Calculated properties

formula	symmetry	system	theory	calculated energy band gap [eV]	experiment
MgV2O4	Cm	-	HSE06 hybrid DFT	2.72	-
BaAg2GaF8	P-1	-	HSE06 hybrid DFT	0.78	-
ordered Cs0.5Li0.5Br	#71	-	sX-LDA	5.00	-
YCuZn	Cmcm	-	DFT-LDA	0.00	-
WC-type MoN	P-6m2	-	r2SCAN meta-GGA	0.00	MoN (P63mc): band gap = 0 eV (a metal, no gap)
Cr4 Se8 Zn1	#216	-	HSE06 hybrid DFT	0.00	-
alpha-germanium monosulfide	-	-	BEEF-vdW	1.45	band gap = 1.65 eV (orthorhombic, direct)
Be1 O3 Zn2	#36	-	DD-r2SCANH with spin-orbit coupling	5.25	-
F6 Ge1 K2 Mn1	#148	ε_biax = +2% in the (0001) plane, all other strains zero	HSE06 hybrid DFT	4.18	-
As2 Si1 Zr6	#189	-	DFT (PBEsol)	0.00	-
In1 Sn1	#164	(4+4) SL	DFT (PBEsol)	0.00	In1 Sn1 (phase not stated): band gap = 0 eV (a metal, no gap)
Th3Pt3Sb4	I-43d	-	r2SCAN meta-GGA	1.04	-
C6HBr2N3O6	C2	at 1.5 GPa	evGW0@PBEsol	4.98	-
Al1 Ga2 Hf1 Zn3	#15	-	HSE06 hybrid DFT	0.00	-
ordered CuIn0.5Al0.5O2	#10	external pressure of 3 GPa	DFT (PBEsol)	1.13	-
KNaTeO3·3H2O	#159	-	HSE06 hybrid DFT	5.46	-
I2 S2 Ta1	#12	-	G0W0 with spin-orbit coupling	2.59	-
Ba2NpMoO6	C2/m	-	HSE06 hybrid DFT	1.33	-
Fr2 I6 Th1(10-10)	#164	film thickness 7.3 Å	DFT (PBEsol)	3.17	-
C10H9NO3S	#2	-	r2SCAN+rVV10	3.67	-
Al1 As1 In2 P2	#119	external pressure of 1 GPa	DD-RSH-CAM	1.69	-
C4H16Cl6N2Pt	#71	[100] axis strained uniaxially by -0.8%	DFT-LDA	2.02	-
Ca1 N2 Zr1	#166	same cell size and shape as SrZrN2	evGW0@r2SCAN	1.34	-
Hf2 N4 V1 Zr1	#47	external pressure of 6 GPa	HISS	0.00	-